Calculated properties

Within r2SCAN+rVV10, Ba1 I3 K1 (Cmcm) is found to have a volume of 46 Å³/atom.
Within DFT (r2SCAN), La3Pd7Au2 (R-3m) is found to have a volume of 20 Å³/atom.
NpO(SO4) (C2/c) was studied in r2SCAN+U, where its volume equals 16 Å³/atom.
Within hybrid DFT (HSE06), Al1 Na1 Si1 (P-6m2) is found to have a volume of 24 Å³/atom. In experiments on Al1 Na1 Si1 (P4/nmm), the volume is 21.03 Å³/atom (diffraction).
N2 Y3 (R-3m) was studied in r2SCAN+D4, where its volume equals 18 Å³/atom.
Within SevenNet-l3i5 (machine-learned potential), cubic SrTiO3 (Pm-3m) is found to have a volume of 12 Å³/atom. Experimentally, it has a volume of 11.91 Å³/atom (diffraction).
Ta3Si2 (P4/mbm) was studied in DFT (r2SCAN), where its volume equals 16 Å³/atom.
Within hybrid DFT (HSE06), Hf1 Mo3 N6 Nb2 (P312) is found to have a volume of 10 Å³/atom.
Cl1 O2 Rb1 (C2/c) was studied in MACE-MPA-0 (machine-learned potential) (remark: doubtful: it relaxed to a cell whose proportions differ from the given one's by over 8%), where its volume equals 27 Å³/atom.
B2 Co3 U1 (P6/mmm) was studied in DFT (r2SCAN), where its volume equals 11 Å³/atom. As measured, it has a volume of 10.89 Å³/atom (diffraction).
ZnMo2O5 (P3m1) was studied in r2SCAN+U, where its volume equals 11 Å³/atom.
Ge1 Lu2 Mg1 O6 (R-3) was studied in DFT-PBEsol, where its volume equals 11 Å³/atom.
Within DFT (r2SCAN), KTlS (P21/m) is found to have a volume of 32 Å³/atom.
Within DFT (r2SCAN), MgAu5P (P4/mmm) is found to have a volume of 18 Å³/atom.
ordered Ir<sub>2</sub>Si<sub>0.5</sub>Ge<sub>0.5</sub> (Pmn2<sub>1</sub>) was studied in hybrid DFT (HSE06), where its volume equals 14 Å³/atom.
In2 N5 Sc2 Y1 (R-3m) ((0001) in-plane biaxial strain of -1.5%) was studied in DFT-PBEsol, where its volume equals 12 Å³/atom.
Within r2SCAN+rVV10, Ga2 S5 Si1 (P-1) is found to have a volume of 26 Å³/atom.
Bi1 O4 Y1 (C2/c) was studied in r2SCAN+rVV10, where its volume equals 13 Å³/atom.
Within rev-vdW-DF2, Ba4 Pb1 Te5 (I4/mmm) is found to have a volume of 42 Å³/atom.
Within DFT (r2SCAN), Cs3 O16 P3 Re4 (P-43m) is found to have a volume of 18 Å³/atom.
Within DFT (r2SCAN), La2InAl2 (P4/mbm) is found to have a volume of 27 Å³/atom.
Within DFT (r2SCAN), Sr2NiCuN (P4/mmm) is found to have a volume of 20 Å³/atom.
Within DFT (r2SCAN), TiCu2Al (Fm-3m) is found to have a volume of 13 Å³/atom. When it is measured, the volume is 13.66 Å³/atom (diffraction).
Within rigid-ion Morse (force field), Ca1 Mg1 O4 Sr2 (Cmmm) is found to have a volume of 15 Å³/atom.